{"formula": "Ra2PoF8", "sg": "No. 44", "xc": "r2SCAN meta-GGA", "r2SCAN gap without the coupling [eV]": 5.46}
{"formula": "YBi3O4Se2", "sg": "No. 38", "case": "+1% (001) biaxial strain, out-of-plane dimension fixed", "xc": "r2SCAN meta-GGA", "energy relative to the unstrained cell [meV/atom]": 2.829, "mean in-plane stress, positive in tension [GPa]": 2.379}
{"formula": "Sc2Pt", "sg": "No. 189", "xc": "r2SCAN meta-GGA", "computed band gap [eV]": 0.00}
{"formula": "CrUSe3", "sg": "No. 62", "xc": "r2SCAN meta-GGA", "resistivity times mean free path along worst axis [×10⁻¹⁶ Ω m²]": 106, "spin polarisation of current [%]": 100}
{"formula": "CsUTe2Cl", "sg": "No. 11", "xc": "r2SCAN+rVV10 shifted to the HSE06 gap", "refractive index at 589 nm (at 42° from a)": 2.04, "refractive index at 589 nm (at 24° from c)": 2.48, "refractive index at 589 nm (along b)": 2.65}
{"formula": "NiRhGe2", "sg": "Pmc21", "xc": "r2SCAN meta-GGA", "electrons per atom (filled shells, Ge 4p)": 2.7, "band centre from the Fermi level (filled shells, Ge 4p) [eV]": -3.89}
{"formula": "KBiCu2F8", "sg": "No. 97", "xc": "r2SCAN meta-GGA", "energy above hull [meV/atom]": 15, "cohesive energy [eV/atom]": 3.81, "density [g/cm³]": 5.15, "formation energy with spin-orbit coupling [eV/atom]": -2.260}
{"formula": "HgP2", "sg": "No. 33", "case": "positive charge carriers (holes)", "xc": "HSE06 + SOC", "Seebeck coefficient at 900 K (doping 1e+18 per cm³) [μV/K]": 729, "Seebeck coefficient at 900 K (doping 1e+19 per cm³) [μV/K]": 531, "Seebeck coefficient at 900 K (doping 1e+20 per cm³) [μV/K]": 337, "Seebeck coefficient at 900 K (doping 1e+21 per cm³) [μV/K]": 164}
{"formula": "Hf2SnS4Se2", "sg": "P-3m1", "case": "+1.8% shear strain between [0001] and [1-100]", "xc": "r2SCAN+D3(BJ)-ATM", "energy relative to the unstrained cell [meV/atom]": 0.168, "shear stress [GPa]": 0.121}
{"formula": "LaAgSnSe3", "sg": "P21/m", "xc": "r2SCAN+rVV10", "field gradient Vzz (Sn) [×10²¹ V/m²]": -8.16, "field gradient's asymmetry (Sn)": 0.05}
{"formula": "NaCl-type barium oxide", "observed": "highest zone-centre phonon = 146 cm⁻¹ (infrared TO mode)", "xc": "r2SCAN meta-GGA", "remark": "without LO-TO splitting", "top optical phonon [cm⁻¹]": 103}
{"formula": "ordered BeSiP1.5As0.5", "sg": "No. 5", "xc": "N12", "remark": "doubtful", "static permittivity": 10.2}
{"formula": "tetragonal Zr5Te4(100) grown on spinel MgSc2S4(110)", "xc": "r2SCAN+rVV10", "remark": "this method failed a lab check: work of separation", "work of separation [J/m²]": 0.57}
{"formula": "Fe5Ni7", "sg": "C2/m", "xc": "r2SCAN meta-GGA", "states at the Fermi level per eV per atom of its element (Fe 3d)": 0.54, "states at the Fermi level per eV per atom of its element (Ni 3d)": 0.54}
{"formula": "tetragonal diiron boride", "sg": "No. 140", "xc": "r2SCAN meta-GGA", "colour CIELAB (L*)": 78, "colour CIELAB (a*)": 0.00, "colour CIELAB (b*)": 1, "colour CIELAB (C*)": 1}
{"formula": "BaZn2(PO4)2", "sg": "P21/c", "case": "Al on Zn's site, site 4e at 0.09 0.68 0.06", "xc": "DD-RSH-CAM", "transition level above valence band (+1/-1) [eV]": 7.81, "transition level below conduction band (+1/-1) [eV]": 1.08}